Calculated properties

Formula	Symmetry	System	Functional	Remark	Result	experimental value
MnNiPdO6	P312	-	r²SCAN+rVV10	-	volume per atom 10.5 A^3/atom	-
Sc2PBi	R-3m	-	r2SCAN	-	a 3.928 Å; c 20.26 Å	-
triclinic C₈H₁₂O₂	P1̄	-	r²SCAN+rVV10	-	incompressibility 12 GPa	-
orthorhombic ThAgTlSe₃	Cmcm	-	r²SCAN+rVV10	-	occupation n_6s per Tl atom 1.9; VBM-referenced center of mass of the occupied Tl 6s partial DOS -4.36 eV; occupation n_6p per Tl atom 0.9; occupation n_4d per Ag atom 9.8; VBM-referenced center of mass of the occupied Ag 4d partial DOS -3.81 eV; occupation n_6d per Th atom 2.3	-
orthorhombic U₃B₂C₄	Immm	-	r2SCAN	-	magnetisation μ0M 0.35 T	-
GaAs–a-Ti₀.₈Al₀.₂O₁.₉ interface	-	-	r²SCAN with hybrid band edges	a learned potential made the glass; this method failed its lab check	VBO (barrier for holes) 2.652 eV	-
monoclinic SiBr₂F₁₀	P2₁/c	-	r²SCAN+rVV10	-	calculated direct band gap 3.72 eV	-
β-Si₃N₄	P6₃/m	+0.5% biaxial strain in the (0001) plane	r²SCAN+rVV10	-	calculated Eg (direct) 5.208 eV	unstrained Si3N4 (cubic spinel, Fd-3m): band gap = 4.8 eV (powder, soft X-ray absorption and emission spectroscopy)
tetragonal Ga₂CuPdSr	P4/nmm	-	r2SCAN	-	occupation n_4p per Ga atom 2.5; barycentre of the filled part of the Ga 4p band referenced to the Fermi energy -2.54 eV	-
MoS₂	-	Fe hopping between interstitial positions, bulk 2H, q = +1, unpaired electrons: 3	r2SCAN	this method missed its lab check	migration barrier in the (0 0 1) plane 0.46 eV	-
tetragonal MnNb₃	P4/nmm	-	r2SCAN	not the ground state	volume per atom 17.2 A^3/atom	-
triclinic C₁₆H₃₂Co₃N₆O₁₆S₂	P1̄	-	r²SCAN+rVV10	-	Vzz(S) -1.20 ×10²¹ V/m²; electric field gradient asymmetry η at the sulfur nucleus 0.99; S NQCC (absolute value) 2.02 MHz; highest-frequency S NQR line 1.16 MHz	-
hexagonal NdLiGe	P6̄2m	-	r²SCAN with spin–orbit coupling	The undoped crystal's own electrons and holes change the coefficient by 10 μV/K or more up to 10²⁰ per cm³ at 300 K, up to 10²⁰ at 600 K and up to 10²¹ at 900 K, and the second set's often at heavier doping and lower temperature too. Those values, of which some even have their sign reversed, hang on the overlap, and on giving electrons and holes the same relaxation time. r2SCAN can close a real gap. In the DFT code and without spin-orbit coupling, HSE06 gives these bands no gap	Sa (undoped, 300 K) -23 μV/K; Sa (undoped, 600 K) -15 μV/K; Sa (undoped, 900 K) -3 μV/K; thermoelectric power of the undoped crystal parallel to the c axis at 300 K -65 μV/K; thermoelectric power of the undoped crystal parallel to the c axis at 600 K -52 μV/K; thermoelectric power of the undoped crystal parallel to the c axis at 900 K -40 μV/K	-
trigonal Yb₂O₂Se	P3̄m1	-	r2SCAN	-	volume dependence of the magnetic moment, ∂ln m/∂ln V -1.02; bulk modulus 105 GPa	-
tetragonal BiPt₅Ni	P4/mmm	-	r2SCAN	-	E_coh 5.10 eV per atom; mass per unit volume 17.15 g/cc	-
tetragonal Pt₂FeSb	I4/mmm	on the lattice of FeRh2Sb	HSE06	-	calculated bandgap energy 0.00 eV	-
AgTiWO6	C2/c	-	r2SCAN	-	electron effective mass mn* (density of states) 4.1 m0; CB effective density of states at 300 K 2.1e+20 per cm³; splitting between the lowest CB and the next like-spin CB 0.00 eV; hole mass 1.5 m0; mdh* 2.5 m0; effective density of states for holes at T = 300 K 1e+20 per cm³	-
orthorhombic Hf₂CaSrO₆	Imm2	-	MACE-MPA-0 (machine-learned potential)	-	wavenumber of the lowest-lying optical phonon at the Brillouin zone centre (negative if imaginary) 47.80 1/cm	-
orthorhombic BiLa₃O₇	Cmcm	-	r2SCAN	-	rigidity modulus 65 GPa; Young's modulus 167 GPa	-
MgAl6GeN8	P21	N vacancy	the study of a defect in HSE06 (with r²SCAN's lattice and size correction)	-	HSE06 donor ionization energy 2.56 eV; acceptor transition level of the defect above the valence band maximum (HSE06) 2.97 eV; HSE06 depth of the defect's deepest level from the nearer band edge 2.33 eV	-
rhombohedral Ge₃Sn₄	R3m	-	r2SCAN	doubtful; metallic, and in good metals electrons carry most of the heat; the lattice part leaves out scattering by electrons, so may be too high	lattice thermal conductivity perpendicular to the c axis at 300 K 13.01 W/mK; mean κ_lat of the monoisotopic crystal at T = 300 K 12.01 W/mK	-
trigonal Ga₂Rh₂HfMg	P3̄m1	-	r2SCAN	-	Fermi-level density of states 0.53 per eV per atom	-
tetragonal Cd₂Ge₇O₁₆	P4̄b2	-	r2SCAN	-	occupation n_2p per O atom 5.0; VBM-referenced center of mass of the occupied O 2p partial DOS -2.41 eV	-
La3Bi2Te	Immm	-	r²SCAN+rVV10	-	ε″ (interband, 3 eV) 10; ε″ (interband, 5 eV) 10	-